* Ag4Zn8In intermetallic (Pmm2, No. 25): DFT-r2SCAN avg. Bader charge (Ag) -0.31 e, avg. Bader charge (Zn) 0.13 e, avg. Bader charge (In) 0.18 e
* K2Al2O3F2 (C2/m, No. 12): DFT-r2SCAN (remark: without LO-TO splitting) highest optical phonon frequency at Γ 984 cm⁻¹
* LiCu3ZrTe4 (P-43m), +3.6% shear strain between [001] and [110]: DFT-PBEsol median optical transition energy 3.663 eV, energy difference ΔE with respect to the unstrained lattice 1.440 meV atom⁻¹, stress in shear 0.510 GPa
* Ca2Cu intermetallic (I4/mmm, No. 139): HISS theoretical bandgap 0.0 eV
* barium calcium cadmium selenide (BaCaCdSe3) (Cmcm, No. 63): r²SCAN+rVV10 conduction-band effective mass along a 0.26 m_0, me* along c 0.40 m_0, me* along b 0.50 m_0
* Sc2SbSe (P-6m2, No. 187): DFT-r2SCAN theoretical bandgap 0.0 eV
* calcium indium aluminum selenide (Ca2InAlSe5) (Cmc21, No. 36): r²SCAN+rVV10 ΔE_hull 36 meV atom⁻¹, E_coh per atom 4.18 eV per atom, calculated density 4.68 g/cc
* Ti2Pd2NiCuZn2 (P-4m2, No. 115): DFT-PBEsol lowest ω_opt(Γ) (< 0 if imaginary) 47.92 cm⁻¹
* zirconium (R-3m, No. 166): r²SCAN+D4 incompressibility 91 GPa [measured: Zr (alpha (hcp), P63/mmc): bulk modulus 93.55 GPa (hydrostatic synchrotron XRD in diamond anvil cell)]
* K3Ta3O6(BO3)2 (P-62m, No. 189): DFT-r2SCAN electronic dielectric constant 3.87, phonon contribution to the static permittivity 37.2, RI 1.97, birefringence Δn 0.055, normal-incidence reflectance below the band gap 0.106, electronic polarizability volume 30.6 Å³ per formula unit
* T2-Nb5SiB2: DFT-r2SCAN interband contribution to ε2 at 3 eV 17, interband contribution to ε2 at 5 eV 13
* FeSb2O4 (P42/mbc, No. 135): Meep, on r²SCAN+U with the gap of HSE06 wire grid polarizer contrast ratio at 248 nm 23.8 dB, pass-axis transmittance of the wire grid at 248 nm 50 %
* CuCoAlO4 (P4122), at 300 K: r²SCAN+U 50% thermal conductivity accumulation frequency 83 cm⁻¹, 90% thermal conductivity accumulation frequency 144 cm⁻¹
* vanadyl difluoride (P1, No. 1): r²SCAN+U average Bader volume of V 7.1 Å^3, average Bader volume of O 15.0 Å^3, average Bader volume of F 13.8 Å^3
* BaYAuTe3 (P21/m): r²SCAN+rVV10 EFG tensor eigenvalue Vzz for Ba 3.20 ×10²¹ V/m², (Vxx − Vyy)/Vzz at the Ba site 0.66, modulus of the barium nuclear quadrupole coupling e²Qq/h 18.3 MHz, highest zero-field quadrupole resonance frequency of the Ba nuclei 9.77 MHz, EFG tensor eigenvalue Vzz for Y -2.15 ×10²¹ V/m², (Vxx − Vyy)/Vzz at the Y site 0.51
* Li8GeO6 (P63cm, No. 185), at a temperature of 600 K: DFT-r2SCAN κL along a 3.9 W/m·K, b-axis lattice thermal conductivity 3.9 W/m·K, c-axis phonon thermal conductivity kph 3.7 W/m·K
* Ca4PtZn3 intermetallic (Pmm2, No. 25): DFT-r2SCAN a-axis resistivity at 300 K 33 μΩ cm, ρb(300 K) 18 μΩ cm, electrical resistivity along the c axis at 300 K 54 μΩ cm
* Np2SnCl8 (C2/m): r²SCAN+rVV10 cell volume per atom 27 Å^3/atom
* bismuth zinc fluoride (Bi2ZnF8) (C2/m, No. 12): DFT-r2SCAN stiffness coefficient c44 23.0 GPa, stiffness coefficient c55 48.3 GPa, stiffness coefficient c66 11.6 GPa, stiffness coefficient c15 7.3 GPa, stiffness coefficient c25 29.5 GPa, stiffness coefficient c35 30.7 GPa
* amorphous Sc40O60 (at.%), P substituting for Sc, site-to-site average: DFT-HSE06 (remark: this method missed its lab check; a learned potential made the glass) +1 → +2 charge transition level above the valence band top, atoms fixed in the relaxed structure of charge state +1 1.61 eV, vertical trap depth below the conduction band edge for q = +1 → +2 3.96 eV, +1 → 0 charge transition level above the valence band top, atoms fixed in the relaxed structure of charge state +1 4.96 eV, vertical trap depth below the conduction band edge for q = +1 → 0 0.61 eV, 0 → +1 charge transition level above the valence band top, atoms fixed in the relaxed structure of charge state 0 0.66 eV, vertical trap depth below the conduction band edge for q = 0 → +1 4.82 eV
* FePd6Cu (P4/mmm): DFT-r2SCAN (remark: metallic, and in good metals electrons carry most of the heat) Wiedemann–Franz estimate of the electron thermal conductivity in PBEsol at 300 K 120 W/m·K, B/G 3.11, P-wave velocity VP 4.84 km s⁻¹, transverse elastic wave velocity vt 2.29 km s⁻¹, vm 2.58 km s⁻¹, Debye temperature TD 317 K, minimal lattice thermal conductivity (k_min) 0.89 W/m·K
* Ti2Pd3 intermetallic (Cmcm, No. 63): PBEsol+DMFT at 600 K with a fixed double counting, paramagnetic energy gap from paramagnetic DMFT 0.0 eV, ratio of the DMFT effective mass to the band mass 1.21, Sommerfeld coefficient γ per formula unit from DMFT 10.9 mJ/(mol K²), instantaneous local moment from dynamical mean-field theory 1.627 Bohr magnetons, local magnetic moment at long times in dynamical mean-field theory 0.21 Bohr magnetons
* La2PdPt4Al3 intermetallic (P-4m2, No. 115): DFT-r2SCAN unscreened Drude plasma energy 3.63 eV, lowest of the three principal unscreened plasma energies 3.02 eV, lowest plasmon frequency 13.08 eV, negative of the ratio of the real to the imaginary part of the permittivity at 633 nm 0.39, opaque-surface solar absorptance α_sol 40 %, light transmittance τv of a 10 nm layer 33 %
* CeTe (Fm-3m): r²SCAN+rVV10 D(EF) 1.01 per eV per atom
* lithium ytterbium copper phosphide (LiYbCu2P2) (P-3m1, No. 164): DFT-r2SCAN (ρλ)_max (worst transport axis) 19.7 ×10⁻¹⁶ Ω m²
* yttrium palladium gold silicide (Y2Pd3AuSi4) (P-4m2, No. 115): DFT-r2SCAN interband contribution to ε2 at 0.5 eV 33, interband contribution to ε2 at 0.75 eV 33, interband contribution to ε2 at 1 eV 25, interband contribution to ε2 at 1.25 eV 20, interband contribution to ε2 at 1.5 eV 13, interband contribution to ε2 at 2 eV 11
* ordered SrSe0.75S0.25 (R-3m, No. 166), S antisite on the Se site, Wyckoff position 6c at (0, 0, 0.25), growth conditions giving the defect its lowest formation energy: r²SCAN+rVV10 with HSE06 band edges defect formation energy with EF halfway between the VBM and CBM 0.06 eV
* LuSF (R-3m, No. 166), hole carriers: HSE06 + SOC thermopower S with 1e+18 carriers/cm³ at 900 K 662 μV K⁻¹, thermopower S with 1e+19 carriers/cm³ at 900 K 464 μV K⁻¹, thermopower S with 1e+20 carriers/cm³ at 900 K 275 μV K⁻¹, thermopower S with 1e+21 carriers/cm³ at 900 K 112 μV K⁻¹
* monoclinic Cu2SiS3 (Cc), electrons: r²SCAN + SOC (remark: The undoped crystal's own electrons and holes change the coefficient by 10 μV/K or more up to 10¹⁸ per cm³ at 900 K, and the second set's often at heavier doping and lower temperature too. Those values hang on the gap, and on giving electrons and holes the same relaxation time. r2SCAN usually makes a gap too narrow. HSE06 gives these bands a gap of 1.75 eV) largest ratio of power factor to scattering time at 300 K 14 ×10¹⁰ W/(m K² s), largest ratio of power factor to scattering time at 600 K 32 ×10¹⁰ W/(m K² s), largest ratio of power factor to scattering time at 900 K 46 ×10¹⁰ W/(m K² s)
* chromium nickel boride (CrNiB3) (Cmcm, No. 63), (110) surface, Cr termination above Ni: DFT-r2SCAN Cr magnetic moment (topmost sites, within atomic spheres) 2.75 Bohr magnetons
* lanthanum vanadate (P21/c, No. 14), temperature: 900, bands: hse06, carriers: electrons, doping: 19: phonons at Γ and the response to a field (r²SCAN) static dielectric constant used in AMSET 15.2, effective PO phonon energy ħω_PO 47 meV
* zinc-blende ZnSe (F-43m), N on Se's site next to a vacancy of Se: DFT-HSE06 total spin moment for q = +1 0 Bohr magnetons, total spin moment for q = -1 0 Bohr magnetons